{"formula": "RbSmSe2 (rubidium samarium selenide)", "sg": "R-3m", "xc": "r²SCAN+rVV10", "hole mass (in the ab plane) [m_e]": 0.52, "hole mass (along c) [m_e]": 3.2}
{"formula": "Ba4Hf3O10 (barium hafnium oxide)", "sg": "I4/mmm", "xc": "Boltzmann equation in r²SCAN", "share of the lattice thermal conductivity that is tunnelling between modes at 300 K by the Boltzmann equation in r2SCAN [%]": 10.92, "ratio of the best direction's lattice thermal conductivity to the worst's at 300 K by the Boltzmann equation in r2SCAN": 1.89, "lattice thermal conductivity in its worst direction at 300 K by the Boltzmann equation in r2SCAN [W/(m K)]": 2.83, "mean width of the phonons, as a share of their frequency, at 300 K by the Boltzmann equation in r2SCAN [%]": 2.56, "mean lattice thermal conductivity in r2SCAN at 300 K [W/(m K)]": 4.51}
{"formula": "Ag2Ga3Sn intermetallic", "sg": "Cmcm", "xc": "r2SCAN", "nearest neighbours (Ga–Ga) [Å]": 2.70, "nearest neighbours (Ag–Ga) [Å]": 2.75, "nearest neighbours (Ga–Sn) [Å]": 2.78}
{"formula": "anti-Ruddlesden–Popper Ca4As2O", "sg": "I4/mmm", "xc": "r2SCAN", "shear modulus [GPa]": 46, "Young's modulus [GPa]": 111}
{"formula": "CdAlF5 (cadmium aluminum fluoride)", "sg": "Immm", "xc": "LDA", "volume [Å³/atom]": 12.7}
{"formula": "Ba2Cu2FeO6", "sg": "C2/m", "xc": "r²SCAN+U", "states at the Fermi level per eV per atom of its element (Ba 5d)": 0.023, "states at the Fermi level per eV per atom of its element (Cu 3d)": 0.29, "states at the Fermi level per eV per atom of its element (Fe 3d)": 0.14, "states at the Fermi level per eV per atom of its element (O 2p)": 0.26}
{"formula": "CrSi2-type HfSn2", "xc": "r2SCAN", "reflectance (450 nm) [%]": 56, "reflectance (550 nm) [%]": 55, "reflectance (633 nm) [%]": 59, "reflectance (650 nm) [%]": 60}
{"formula": "MoCo23Rh24As24", "sg": "Pm", "xc": "r2SCAN", "energy of formation [eV/atom]": -0.24}
{"formula": "BaNi2P4", "sg": "I4/mmm", "xc": "r2SCAN", "volume [Å³/atom]": 17.5}
{"formula": "CoNi9Zn2 intermetallic", "sg": "P4/mmm", "xc": "r²SCAN + SOC", "orbital moments (spins along c, Co) [μB]": 0.073, "orbital moments (spins along a, Co) [μB]": 0.069}
{"formula": "BeCu2SnSeS3", "sg": "P1", "xc": "HSE06", "highest zone-centre vibration of the computed cell [cm⁻¹]": 513.7, "energy of mixing from BeCu2SnSe4 and BeCu2SnS4 in the I-4 structure [meV/atom]": 4.703}
{"formula": "film of cubic SrTiO3(100) on tetragonal Bi2OS2(001)", "xc": "r²SCAN+rVV10 with HSE06 band edges", "valence offset (film less substrate) [eV]": -1.82, "conduction offset (film less substrate) [eV]": 0.575}
{"formula": "BaRhPdSb2 (barium rhodium palladium antimonide)", "case": "slab model of the (100) surface, approximately 9 Å thick, indexed in the ordered unit cell, with Co on the outermost Rh sites", "xc": "mBEEF", "net moment [μB/atom]": 0.15}
{"formula": "MnGa4", "sg": "Im-3m", "xc": "r2SCAN", "remark": "without LO-TO splitting", "top optical phonon [cm-1]": 341}
{"formula": "magnesium tungstate", "sg": "C2/c", "xc": "HSE06", "calculated least direct gap [eV]": 5.27, "calculated band gap with spin-orbit coupling [eV]": 5.14, "calculated least direct gap with spin-orbit coupling [eV]": 5.26, "experimental value": "MgWO4 (P2/c): band gap = 4.95 eV (77 K, excitation threshold of thermally stimulated luminescence); MgWO4 (wolframite, monoclinic, P2/c): band gap = 4.06 eV"}
{"formula": "AgAlP2Se6", "sg": "C2", "xc": "r²SCAN+rVV10 and r²SCAN", "electron Frohlich coupling": 0.497, "electron polaron binding [meV]": 12, "electron polaron mass [m_e]": 0.27, "hole Frohlich coupling": 0.789, "hole polaron binding [meV]": 19, "hole polaron mass [m_e]": 0.71}
{"formula": "Rb2PbNiBr6", "sg": "Fm-3m", "xc": "r²SCAN+U+rVV10", "electron density of states mass [m_e]": 5.6, "effective density of conduction states at 300 K [per cm³]": 3.4e+20, "distance to the next conduction band of its spin [eV]": 0.00, "hole mass [m_e]": 0.77, "hole density of states mass [m_e]": 1.6, "effective density of valence states at 300 K [per cm³]": 4.9e+19}
{"formula": "WPd5Cu4 intermetallic", "sg": "P4/mmm", "xc": "WC", "density of states within about 0.2 eV of the Fermi level [states/eV per atom]": 0.622}
{"formula": "BaCaAg2Sb2 (barium calcium silver antimonide)", "sg": "P-3m1", "xc": "r²SCAN+rVV10", "mean Bader charge (Ba) [e]": 1.32, "mean Bader charge (Ca) [e]": 1.43, "mean Bader charge (Ag) [e]": -0.37, "mean Bader charge (Sb) [e]": -1.01}
{"formula": "Co4InO8 (cobalt indium oxide)", "sg": "C2/m", "xc": "r²SCAN+U shifted to the HSE06 gap", "refractive index at long wavelengths": 2.44, "electronic permittivity": 5.95, "refractive index at 589 nm": 2.72, "birefringence at long wavelengths": 0.382, "birefringence at 589 nm": 0.692, "onset of direct absorption at 1 per μm [eV]": 2.28}
{"formula": "BaAg3In2 intermetallic", "sg": "P6/mmm", "xc": "r2SCAN", "interband ε2 (3 eV)": 5.9, "interband ε2 (5 eV)": 4.0}
{"formula": "Nb2W3", "sg": "R-3m", "xc": "MN15-L", "density of states within about 0.2 eV of the Fermi level [states/eV per atom]": 0.490}
{"formula": "Mg5Au3Sn intermetallic", "sg": "P63/mcm", "xc": "r2SCAN", "resistivity times mean free path along worst axis [×10⁻¹⁶ Ω m²]": 18.2}
{"formula": "SrGeCl6", "sg": "R-3m", "xc": "PET-MAD-S 1.6 (machine-learned potential)", "shear modulus (Hill average) [GPa]": 8.01, "Young's modulus (Hill average) [GPa]": 20.42, "elastic constant C11 [GPa]": 17.15, "elastic constant C12 [GPa]": 5.19, "elastic constant C13 [GPa]": 13.52, "elastic constant C33 [GPa]": 73.27}
{"formula": "VAu intermetallic", "sg": "P4/mmm", "xc": "MACE-MPA-0 (machine-learned potential)", "lowest optical phonon at the zone centre (negative if imaginary) [cm⁻¹]": 121.2}
{"formula": "Hg0.867Pd0.133Se", "sg": "F-43m", "case": "random alloy", "xc": "r²SCAN+rVV10", "mixing energy [meV/atom]": 35.3, "interaction parameter [eV per shared site]": 0.611, "net spin moment [μB/atom]": 0.02, "density [g/cm³]": 7.94, "volume above Vegard's law [%]": -0.3}
{"formula": "Mn2BiAs (manganese bismuth arsenide)", "sg": "Pnma", "xc": "r2SCAN", "volume [Å³/atom]": 20.9}
{"formula": "ilmenite-type zinc metastannate", "sg": "R-3", "case": "Cl_O defect", "xc": "r²SCAN with HSE06 band edges", "remark": "further charges may be stable", "transition level above valence band (+1/0) [eV]": 3.34, "transition level below conduction band (+1/0) [eV]": 0.02}
{"formula": "indium niobate", "sg": "Cmmm", "xc": "LDA", "energy of formation [eV/atom]": -2.58}
{"formula": "Mg3Ir", "sg": "P63cm", "xc": "r2SCAN", "colour CIELAB (L*)": 80, "colour CIELAB (a*)": -1, "colour CIELAB (b*)": 1, "colour CIELAB (C*)": 1}
{"formula": "Sr2HgN (strontium mercury nitride)", "sg": "Cmcm", "xc": "r2SCAN", "energy of formation [eV/atom]": -0.66}
{"formula": "TiRhAuZn", "sg": "P4mm", "xc": "r2SCAN", "states at Fermi level with spin-orbit coupling [per eV per atom]": 0.60}